Values from experiment

When K2MnF4 (K2NiF4 type, tetragonal, I4/mmm, Z = 2, single crystal, 300 K, neutron diffraction) is measured, the volume of the unit cell is 230.7 Å³, or 16.48 Å³ per atom.
Researchers measured PdPb2 (Fe2B type, I4/mcm, Z = 4) and found that its volume of the unit cell is 271.9 Å³, or 22.66 Å³ per atom.
When ZnSeO3 (Pnma, Z = 4, 295 K, powder XRD) is measured, the volume of the unit cell is 228.6 Å³, or 11.43 Å³ per atom.
Researchers measured CsPbF3 (Pm-3m, Z = 1, diffraction) and found that its volume of the unit cell is 110.6 Å³, or 22.12 Å³ per atom.